Simulation summary

| Compound | Symmetry | System | Theory | Remark | Result | expt. |
|---|---|---|---|---|---|---|
| Cs3 F6 Y1 | P1̄, triclinic | O substituting for F (OF) (site 1 of 3), 1 of 18 replaced | LDA | - | calculated widest DOS gap near the Fermi level E_F 4.126 eV; calculated energy gap between occupied and unoccupied states 0.264 eV | - |
| In7GaSe6S2 | Pm | Cl substituting for S (site 2 of 2), 1 in 4 | r²SCAN+D3(BJ) | - | calculated widest DOS gap near the Fermi level E_F 0.903 eV; calculated energy gap between occupied and unoccupied states 0.000 eV | - |
| Zn4SSeTe2 | R3m | Al substituting for Zn (next to 3 S and 1 Te), 1 in 16 | HSE06 | - | calculated widest DOS gap near the Fermi level E_F 1.027 eV; calculated energy gap between occupied and unoccupied states 0.000 eV | - |
| Ba1 I4 O12 Pd1 | P1, triclinic | neutral vacant O site (VO) (site 4 of 12), 36-atom host supercell | r²SCAN+D3(BJ) | - | calculated widest DOS gap near the Fermi level E_F 1.848 eV; calculated energy gap between occupied and unoccupied states 1.848 eV | undoped Ba1 I4 O12 Pd1 (P1): band gap = 1.97 eV (UV-vis diffuse reflectance) |
| ordered Cd₀.₆₂₅Hg₀.₃₇₅Te | P4̄, tetragonal | neutral vacant Cd site (VCd) (site 1 of 4), 32-atom host supercell | HSE06 | - | calculated widest DOS gap near the Fermi level E_F 0.986 eV; calculated energy gap between occupied and unoccupied states 0.000 eV | - |
| La2 O6 W1 | P2₁/c, monoclinic | S substituting for O (SO) (site 2 of 3), 1 of 24 replaced | vdW-DF | - | calculated widest DOS gap near the Fermi level E_F 2.396 eV; calculated energy gap between occupied and unoccupied states 2.396 eV | - |
| As1 H2 Mn1 O5 | C2/c, monoclinic | neutral Li interstitial defect (Liᵢ), 36-atom host supercell | PBEsol | not the ground state | calculated widest DOS gap near the Fermi level E_F 0.574 eV; calculated energy gap between occupied and unoccupied states 0.000 eV | - |
| ordered In₀.₇₅Ga₀.₂₅N | P4̄m2, tetragonal | neutral interstitial N (Nᵢ), 32-atom host supercell | HSE06 | doubtful: the moment doesn't fit the electron count, so bands are partly filled on this k-mesh | calculated widest DOS gap near the Fermi level E_F 0.503 eV; calculated energy gap between occupied and unoccupied states 0.000 eV; cell spin magnetic moment 1.25 Bohr magnetons; maximum spin magnetic moment on a single atom 0.322 Bohr magnetons | - |
| wurtzite-kesterite Cu₂ZnSiS₄ | - | Au substituting for Zn (AuZn), 1 of 4 replaced | rev-vdW-DF2 | - | calculated widest DOS gap near the Fermi level E_F 1.530 eV; calculated energy gap between occupied and unoccupied states 0.000 eV | undoped Cu2ZnSiS4 (orthorhombic, wurtzite-derived, Pmn21): band gap = 3.04 eV |
| Bi2 Ge2 S1 Te4 | R3m, rhombohedral | neutral Bi-on-Ge antisite (BiGe) (next to 3 S), 36-atom host supercell | HSE06 | - | calculated widest DOS gap near the Fermi level E_F 0.676 eV; calculated energy gap between occupied and unoccupied states 0.000 eV | - |
| Hg1 O2 Rb2 | I4/mmm, tetragonal | - | r²SCAN | - | calculated widest DOS gap near the Fermi level E_F 2.581 eV; calculated energy gap between occupied and unoccupied states 2.581 eV | - |
| Gd2Si2O7 | C2/m | neutral Gd vacancy, 33-atom cell | HSE06 | - | calculated widest DOS gap near the Fermi level E_F 5.458 eV; calculated energy gap between occupied and unoccupied states 0.000 eV; cell spin magnetic moment 32 Bohr magnetons; maximum spin magnetic moment on a single atom 6.844 Bohr magnetons | - |